{"compound": "wurtzite ZnS", "method": "GW (G0W0 from PBEsol)", "calculated lowest direct band-gap energy E_dir [eV]": 3.409, "experiment": "band gap = 3.91 eV (2H, 2 K, gap at Gamma)"}
{"compound": "famatinite-type Ga0.75Al0.25As", "method": "PBEsol", "lowest optical phonon frequency at Γ (imaginary shown as negative) [1/cm]": 77.55, "orientation-averaged phonon thermal conductivity at 300 K [W/m·K]": 28.73, "in-plane (⊥ c) lattice thermal conductivity at 300 K [W/m·K]": 29.24, "lattice thermal conductivity parallel to c (300 K) [W/m·K]": 27.69, "average lattice thermal conductivity of the isotopically pure crystal at 300 K [W/m·K]": 29.12}
{"compound": "LiF", "system": "under uniaxial strain of +1.5% in the [001] direction, other dimensions fixed", "method": "r2SCAN", "m_e* [mₑ]": 0.85}
{"compound": "LaNi2As2", "space_group": "I4/mmm", "method": "PBE", "E_form [eV atom⁻¹]": -0.8}
{"compound": "LiMg6CrO8", "space_group": "P4/mmm", "method": "r2SCAN+U", "cell volume per atom [Å3/atom]": 9}
{"compound": "α-Mg3Sb2", "system": "ε_[11-20] = +1%, uniaxial", "method": "MACE-MPA-0 (machine-learned potential)", "cell volume per atom [Å3/atom]": 27, "experiment": "unstrained Mg3Sb2 (P-3m1): volume = 26.18 Å³/atom (diffraction)"}
{"compound": "Sr4SiI4", "space_group": "C2/m, no. 12", "system": "start: r²SCAN", "method": "derived from G0W0 from r2SCAN", "calculated absolute deviation of the G₀W₀ quasiparticle gap from 1.7 eV [eV]": 0.26}
{"compound": "ZrReMn", "space_group": "Imma, no. 74", "method": "PBE", "maximum local magnetic moment [μB]": 1.63, "magnetization [T]": 0.34, "unsigned degree of spin polarisation at E_F [%]": 32, "energy by which FM order is favored over the best competing order [meV per magnetic atom]": 10}
{"compound": "PbTiO3", "space_group": "P4mm, no. 99", "system": "at p = 8 GPa", "method": "PBE", "calculated lowest direct band-gap energy E_dir [eV]": 1.857}
{"compound": "hexagonal VB2", "method": "PET-OMAD-S (machine-learned potential)", "lowest optical phonon frequency at Γ (imaginary shown as negative) [1/cm]": 460.6}
{"compound": "Na3CdTcO6", "space_group": "C2, no. 5", "method": "r2SCAN", "D_calc [g/cc]": 4.32, "formation energy ΔE_cp relative to the most competing phases [meV per atom]": 126, "cohesion energy [eV atom⁻¹]": 4.06}
{"compound": "CuVO(PO4)", "space_group": "Cc", "method": "r2SCAN+rVV10", "calculated electronic band gap [eV]": 0.1}
{"compound": "Sm2SiO4Te", "space_group": "Pbcm, no. 57", "system": "temperature: 300", "method": "r2SCAN", "r2SCAN-BTE phonon thermal conductivity at 300 K, maximised over all directions [W/m·K]": 3.37, "direction-averaged phonon thermal conductivity of the isotopically pure crystal at 300 K from the Boltzmann transport equation with r2SCAN [W/m·K]": 2.74, "Γ_4ph/Γ_total of heat-carrying phonons at 300 K (r2SCAN, BTE) [%]": 8, "phonon mean free path at which the normalized cumulative κ_L reaches 0.5 (BTE with r2SCAN, T = 300 K) [nm]": 13.9}
{"compound": "BiI", "space_group": "P21/m, no. 11", "method": "r2SCAN+rVV10", "E_form [eV atom⁻¹]": -0.3, "experiment": "BiI (C2/m): formation enthalpy = -13.33 kcal/mol, or -0.289 eV/atom (298 K)"}
{"compound": "UMnPN", "space_group": "P4/nmm, no. 129", "method": "r2SCAN+rVV10", "E_form [eV atom⁻¹]": -1.3}
{"compound": "NaAgO", "space_group": "Cmme, no. 67", "method": "r2SCAN, averaged at 300 K", "⟨m_h*⟩ [mₑ]": 0.76}